First-principles data

hybrid DFT (HSE06) predicts that a random substitutional alloy of SnSeTe (Te fraction 0.1) (space group #62) has a theoretical band gap of 1.03 eV. Measurements on undoped SnSe0.9Te0.1 (alloy, Pnma) find a band gap of 0.76 eV (95% dense, UV-Vis-NIR reflectance).
hybrid DFT (HSE06) predicts that Zn2BaAs2 (space group #70) has a theoretical band gap of 0.72 eV. When Zn2BaAs2 (tetragonal ThCr2Si2-type (beta), I4/mmm) is measured, the band gap is 0.23 eV (ceramic, four-probe dc conductivity).
hybrid DFT (HSE06) predicts that Fe6SiGe2 (space group #189) has a theoretical band gap of 0.00 eV.
hybrid DFT (HSE06) gives zinc blende GaSb a theoretical band gap of 0.88 eV. Experimentally, GaSb (F-43m) has a band gap of 0.72 eV (sphalerite, at Γ).
DFT (r2SCAN) predicts that zinc blende HgSe has a theoretical band gap of 0.00 eV. In experiments on it, the band gap is 0.0 eV (zero-gap material).
DFT-LDA predicts that the (100) Sc2Se surface (space group #62) (7.2 Å slab) has a theoretical band gap of 0.00 eV.
DFT-LDA gives Ga2CO (space group #115) a theoretical band gap of 0.93 eV.
hybrid DFT (HSE06) gives Ge9Si5 (space group #160) a theoretical band gap of 1.01 eV.
DFT (r2SCAN) gives Cr2Ti4Ge5 (space group #72) a theoretical band gap of 0.00 eV.
DFT (r2SCAN) gives Pd8Zr (space group #139) a theoretical band gap of 0.00 eV.
vdW-DF-cx predicts that Zn2ZrTi (space group #225) (in the HfZrZn2 lattice) has a theoretical band gap of 0.00 eV.
hybrid DFT (HSE06) predicts that CsLiHgF6 (space group P3m1) has a theoretical band gap of 0.00 eV.
hybrid DFT (HSE06) predicts that Nb4O5 (space group #137) has a theoretical band gap of 0.86 eV.
N12-SX gives Zn2AgLa (space group #225) (in the ZrAgZn2 lattice) a theoretical band gap of 0.00 eV.
hybrid DFT (HSE06) gives Au3MnSr2Sb4 (space group #115) a theoretical band gap of 0.00 eV.
DFT (PBEsol) predicts that Cu2As2SeS (space group #26) (periodic 1/1 multilayer) has a theoretical band gap of 0.00 eV.
DFT (r2SCAN) predicts that TiInO (space group #187) has a theoretical band gap of 0.00 eV.
DD-r2SCANH with spin-orbit coupling gives AlIn7As8 (space group #216) a theoretical band gap of 0.66 eV.
hybrid DFT (HSE06) predicts that BiSrBa2O6 (space group #148) has a theoretical band gap of 0.41 eV.
r2SCANh gives GaNaTe2 (space group #140) a theoretical band gap of 1.05 eV.
HISS predicts that C4O6 (space group #14) (under 2 GPa pressure) has a theoretical band gap of 5.95 eV.
M08-HX gives SnIrSe (space group #14) a theoretical band gap of 3.02 eV.
hybrid DFT (HSE06) gives Gd2VO4(AsO4) (space group I-4m2) a theoretical band gap of 5.05 eV.
hybrid DFT (HSE06) gives a random substitutional alloy of ZnCdS (Zn fraction 0.364) (space group #216) a theoretical band gap of 2.43 eV.
DFT (PBEsol) gives Heusler SnPd2Hf (-1.6% isotropic strain within the (001) plane) a theoretical band gap of 0.00 eV.
DFT (r2SCAN) predicts that Ge5SSe2Te2 (space group #160) has a theoretical band gap of 0.29 eV.
HISS gives the (010) RhAsS surface (space group #29) (11.5 Å slab) a theoretical band gap of 1.08 eV. Experiment gives bulk RhAsS (phase not stated) a band gap of 1.2 eV.
hybrid DFT (HSE06) gives Zn3Ag2F8 (space group #12) a theoretical band gap of 3.60 eV.
evGW0@r2SCAN gives SiGe (space group #187) (+1.5% isotropic strain within the (10-10) plane) a theoretical band gap of 0.82 eV. As measured, Si0.5Ge0.5 (alloy, amorphous) has an optical gap of 1.43 eV (film, hydrogenated a-Si,Ge:H, about 50 at.% Ge, magnetron sputtered, Tauc plot).
hybrid DFT (HSE06) gives NaCeOsH6 (space group F-43m) a theoretical band gap of 3.27 eV.
hybrid DFT (HSE06) predicts that SrLaCoMnO6 (space group Cm) has a theoretical band gap of 2.33 eV.
hybrid DFT (HSE06) predicts that Rb3NaAg2Bi2 (space group Pm) has a theoretical band gap of 1.13 eV.